Computed values

Task: estimate the HSE06 result for orthorhombic CsRbPd [Pnma].
Answer: calculated Eg 1.09 eV

Q: What does r2SCAN+rVV10, from the Fermi surface give for rhombohedral La2RhI2 [R-3m]?
A: The average Drude plasma frequency is 2.21 eV.

Task: estimate the HSE06 result for orthorhombic Li2SrBeF6 [F222].
Answer: calculated smallest direct gap 9.33 eV, density ρ 2.97 g/cc and formation energy with respect to competing phases 105 meV per atom

Task: estimate the MACE-MPA-0 (machine-learned potential) result for cubic Ni2AuSb [Fm-3m].
Answer: wavenumber of the lowest-lying optical phonon at the Brillouin zone centre (negative if imaginary) 103.7 cm⁻¹

Q: What does r²SCAN give for Cu3MnO4 [Pmma]?
A: The density ρ is 5.87 g/cc, the formation energy with respect to competing phases is 16 meV per atom and the cohesive energy Ec is 4.43 eV/atom.

Task: estimate the SCAN result for B1 BaS.
Answer: calculated minimum direct band gap 2.550 eV
As measured, it has a smallest direct gap of 3.94 eV (NaCl structure, 2 K, at X).

Q: What does PBE give for HfZr2NbO8 [Pmm2]?
A: The density ρ is 7.150 g/cc, the average nearest-neighbor distance is 2.065 angstrom, the cell parameter a is 3.600 angstrom, the length of lattice vector b is 3.600 angstrom, the cell length c is 10.43 angstrom and the average nearest-neighbor distance at the 4-coordinate Nb site is 2.047 angstrom.

Q: What does r2SCAN+rVV10 give for TlY2O3Cl3 [P-3m1]?
A: The bulk modulus K is 43 GPa.

Task: estimate the r²SCAN result for cubic CsZn4As3 [P-43m].
Answer: formation enthalpy -0.24 eV/atom

Task: estimate the LDA result for rock-salt SrSe [Fm-3m].
Answer: calculated minimum direct band gap 2.773 eV
In experiments on it, the smallest direct gap is 4.47 eV (NaCl type, single crystal, 2 K, direct gap at X point).

Q: What does PBE give for orthorhombic SmMo2SiC [Cmcm]?
A: The shear modulus of elasticity is 67 GPa and the Young's modulus is 177 GPa.

Q: What does G0W0 from r2SCAN give for rhombohedral FeCrF6 [R-3] (start: r²SCAN)?
A: The QP gap Eg from r2SCAN-based G0W0 is 3.71 eV, the smallest same-spin direct gap from G0W0 on top of r²SCAN is 3.75 eV, the spin splitting of the conduction band edge (r2SCAN+G0W0) is 2.32 eV and the quasiparticle spin splitting of the VB edge in r²SCAN-based G_0W_0 is 1.66 eV.

Q: What does PBEsol give for hexagonal NbCu [P63/mmc] (remark: without LO-TO splitting)?
A: The highest phonon wavenumber at q = 0 (without LO–TO splitting) is 336 cm⁻¹.

Task: estimate the PBEsol result for hcp La.
Answer: free-carrier plasma energy averaged over all directions 5.275 eV, bare in-plane plasma frequency ωp,ab 5.100 eV, Drude plasma energy ħω_p along the c axis 5.609 eV, orientationally averaged ρλ figure of merit 8.387 10⁻¹⁶ Ω m², in-plane ρ0 × λ (⊥ c) 9.004 10⁻¹⁶ Ω m² and ρλ along the c-axis 7.375 10⁻¹⁶ Ω m²

Task: estimate the HSE06@PBE result for trigonal SrCd2P2 [P-3m1] (cell parameters taken from CaCd2P2).
Answer: calculated Eg 1.80 eV
In the lab, SrCd2P2 (P-3m1) shows a band gap of 1.29 eV (a direct gap, at 298 K, by photoluminescence, on a powder).

Q: What does PBEsol+DMFT at 600 K give for hexagonal Mn2CrSe3 [P63/mcm] (double counting: following, kelvin: 600)?
A: The smaller of the magnetic-ion shares of the valence and conduction band edge states in DMFT, taken as 0 when no gap exists or a wide band sets it is 0.0 %.

Task: estimate the PET-OMAD-S (machine-learned potential) result for rhombohedral W4Nb [R-3m].
Answer: wavenumber of the lowest-lying optical phonon at the Brillouin zone centre (negative if imaginary) 153.3 cm⁻¹

Task: estimate the r²SCAN result for rhombohedral Rb7Pt6Sb4 [R-3m].
Answer: net magnetization 0.00 μB/atom

Q: What does a learned potential, quasi-harmonic to first order, on a structure that the potential relaxed and DFT didn't give for trigonal RbSr2LuSi2O8 [P-3]?
A: The average linear thermal expansion coefficient at 300 K (machine-learning potential) is 8.7 ppm/K, the linear thermal expansivity α averaged over 300–1000 K with a machine-learned force field is 9.8 ppm/K, the Grüneisen γ (300 K, ML potential) is 1.18, the MLIP-predicted isochoric thermal pressure coefficient at 300 K is 2.56 MPa/K, the lattice thermal expansion coefficient (1/a)(da/dT) at 300 K with an ML potential is 6.2 ppm/K and the linear thermal expansivity parallel to b at T = 300 K (machine-learned force field) is 6.2 ppm/K.

Task: estimate the r²SCAN result for cubic PbCu6O8 [Fm-3m].
Answer: density ρ 6.04 g/cc, formation energy with respect to competing phases 4 meV per atom and cohesive energy Ec 4.06 eV/atom
Experimentally, it has a density of 6.1 g/cm³ (murdochite, calculated from unit cell, X-ray).

Task: estimate the PBEsol result for tetragonal NbTi3N4 [P4/mmm] (remark: without LO-TO splitting).
Answer: highest phonon wavenumber at q = 0 (without LO–TO splitting) 605 cm⁻¹

Task: estimate the MACE-MPA-0+D3(BJ) (machine-learned potential) result for a two-dimensional crystal of InSe (double layer, interlayer rotation 180°, Se–Se eclipsed across the interface).
Answer: bilayer E_bind per unit area 0.163 J/m²

Q: What does PBEsol+DMFT at 600 K, paramagnetic give for hexagonal CsCoBr3 [P63/mmc] (double counting: following, kelvin: 600)?
A: The PM-phase electronic gap within DMFT is 3.4 eV, the largest PM-state long-lived site magnetic moment along one axis calculated with DMFT is 2.9 Bohr magnetons and the largest equal-time local moment ⟨m_z²⟩^(1/2) from dynamical mean-field theory (DMFT) is 2.91 Bohr magnetons.

Q: What does PBE give for cubic ZrBe2 [Fd-3m]?
A: The density ρ is 4.64 g/cc, the cohesive energy Ec is 4.64 eV/atom and the density of states at the Fermi level is 0.80 per eV per atom.
Experiment gives ZrBe2 (P6/mmm) a density of 4.429 g/cm³ (X-ray density).